crystal; space group; case; method; remark; result; measured
C8H6O4S2; P-1; -; r2SCAN+D4; -; "density 1.79 g/cm³; energy above competing phases 176 meV/atom"; -
FeIrSeCl5; P-1; -; r2SCAN+U+rVV10; -; "density 4.41 g/cm³; energy above competing phases 53 meV/atom"; -
Ti2AlC MAX phase; P63/mmc; -; r²SCAN; -; volume 14 Å³/atom; -
ZrRu2; P63/mmc; -; GGA-PBE; -; volume 17 Å³/atom; volume 16.23 Å³/atom (diffraction)
beta-quartz GeO2; -; -; MACE-MPA-0+D3(BJ) (machine-learned potential); -; formation energy -1.7 eV/atom; GeO2 (phase not stated): formation enthalpy -131.7 kcal/mol, or -1.904 eV/atom (298 K)
Cs2AuNbS4; P21/m; -; the Bethe-Salpeter equation (on r2SCAN's bands); -; "binding energy of the lowest singlet exciton by the Bethe-Salpeter equation 0.859 eV; height of the first bright exciton above the lowest singlet 200 meV; total oscillator strength of the first bright exciton 0.40 per nm³; best-polarised oscillator strength of the first bright exciton 1.2 per nm³; height of the lowest singlet exciton above the lowest triplet 132.3 meV"; -
Rb5Lu3F14; P4/mnc; -; r²SCAN; -; "density 4.75 g/cm³; energy above competing phases 34 meV/atom; cohesive energy 5.06 eV/atom"; -
Ta; Im-3m; +2% biaxial strain in the (001) plane; GGA-PBEsol; -; "resistivity times mean free path, ρλ (in the basal plane) 4.364 10⁻¹⁶ Ω m²; resistivity times mean free path, ρλ (along c) 3.924 10⁻¹⁶ Ω m²; energy relative to the unstrained cell 10.22 meV/atom; mean in-plane stress, positive in tension 4.470 GPa"; -
Ru2AlSi; Fm-3m; -; PBEsol with the coupling to phonons; -; Sommerfeld coefficient γ 5.64 mJ/(mol K²); -
Ba2NF; I41/amd; -; r2SCAN+rVV10; -; magnetic moment 0.0 μB/atom; -
Bi2O3; Iba2; -; r2SCAN+rVV10; -; "change of the mean refractive index with pressure 38.75 10⁻³ per GPa; largest stress-optic coefficient 21.36 per TPa; largest acousto-optic figure of merit for longitudinal sound 103.96 10⁻¹⁵ s³/kg; largest Brillouin figure n⁷p²/ρv 887 10⁻⁹ m² s/kg"; -
L10 NiCu(110) surface; -; 14.0 Å thick film; SevenNet-0 (machine-learned potential); -; surface energy 1.7 J/m2; -
VO(AsO4); P4/n; element: Li; r²SCAN; -; "mean voltage of filling it with Li 3.36 V; capacity on filling it with Li 126 mAh/g"; -
CsTaS3; Pnma; -; r2SCAN+rVV10; -; volume 29 Å³/atom; -
pyrite CoS2; -; -; r²SCAN; -; formation energy -0.5 eV/atom; formation enthalpy -36.6 kcal/mol (pyrite, 298 K)
rock-salt TiN; -; -3.6% uniaxial deformation along [110], cell otherwise fixed; MEAM (force field); -; lowest optical phonon at the zone centre (negative if imaginary) 527.8 cm⁻¹; -
Pb2YNbO6; Fm-3m; at the lattice parameters of Ba2YNbO6; GGA-PBEsol; doubtful; lowest optical phonon at the zone centre (negative if imaginary) -183.4 cm⁻¹; -
ThMn2Ge2(100) surface; I4/mmm; 6.0 Å thick film; GGA-PBEsol; -; "mean distance to the nearest neighbour 2.501 Å; distance between the film's outermost nuclei 4.045 Å; shortest distance between two atoms 2.322 Å"; -
2H-BaMnO3; P63/mmc; -; r²SCAN; -; "density 5.88 g/cm³; energy above competing phases -30 meV/atom; cohesive energy 5.38 eV/atom"; BaMnO3 (β, hexagonal, P63/mmc): density 6.07 g/cm³ (pycnometry)
CdTe; P63/mmc; -; GGA-PBE; -; computed band gap 0.0 eV; CdTe (phase not stated): band gap 1.5 eV (rounded value)
2H-WSSe; -; atomically thin sheet, thickness 1 layer; PET-OMat-S+D3(BJ) (machine-learned potential); -; cleavage energy 0.6 J/m2; -
Li3Pt2BC; P-6m2; -; r2SCAN+rVV10, from the Fermi surface; -; mean plasma frequency 6.01 eV; -
TlGa3O6; Cm; -; HSE; -; magnetic moment 0.0 μB/atom; -
ZnTe; F-43m; -; GGA-PBEsol; doubtful; static dielectric constant 11; static permittivity 10.1 (300 K)